Simulation summary

Calculations on VAlCa2O6 [I41/a, no. 88] with HSE06 yield a calculated band gap of 3.6 eV.

Calculations on Sc2CSb [P63/mmc, no. 194] with r2SCAN (remark: without LO-TO splitting) yield a highest optical phonon frequency at Γ of 537 cm^-1.

Calculations on mobile electrons in CdAg4Ge2S7 [Cc, no. 9] with r2SCAN+SOC yield a Seebeck coefficient at 300 K and a carrier concentration of 1e+18 cm⁻³ of -275 μV/K, a Seebeck coefficient at 300 K and a carrier concentration of 1e+19 cm⁻³ of -109 μV/K and a Seebeck coefficient at 300 K and a carrier concentration of 1e+20 cm⁻³ of -30 μV/K.

With revPBE0, we obtain for AuScLu2O6 [P-1, no. 2] an optical absorption threshold at 10 per micron of 4.815 eV, a reflectance at 589 nm of 12.78 %, a refractive index at a wavelength of 589 nm of 2.113, an imaginary refractive index (589 nm) of 0.000, a refractive index at a wavelength of 193 nm of 2.088 and an imaginary refractive index (193 nm) of 0.411.

With HSE06, we obtain for CsKTl2Se4 [I422] a Voigt–Reuss–Hill shear modulus of 9.53 GPa, an isotropic Young's modulus in the Voigt–Reuss–Hill (VRH) scheme of 24.26 GPa, an excess enthalpy over a mechanical mixture of I4/mcm KTlSe2 and I4/mcm CsTlSe2 of 10.57 meV atom⁻¹, a Poisson's ratio (Hill) of 0.274, a polycrystalline P-wave velocity of 2.327 km s⁻¹ and a transverse elastic wave velocity in the polycrystal of 1.299 km s⁻¹.

Calculations on the CoLa2Ba2Te2O12(0001) surface [R-3, no. 148] (terminated by Ba over 3 O, from the bulk band edges) with r2SCAN+U yield a surface electron affinity χ of 1.1 eV.

In experiments on LiBr (Fm-3m), the cohesive energy is 614 kJ/mol (heats of formation) and the density is 3.463 g/cm³ (NaCl type). With r2SCAN, we obtain for rock-salt LiBr [Fm-3m, no. 225] a hull distance of 7 meV atom⁻¹, a cohesive energy of the solid of 3.19 eV per atom and a theoretical density of 3.50 g/cm3.

When In2CdS4 (Fd-3m) is measured, the volume is 22.48 Å³/atom (diffraction). Calculations on In2CdS4 [I4/m, no. 87] with HSE06 yield a volume per atom of 27 Å³/atom.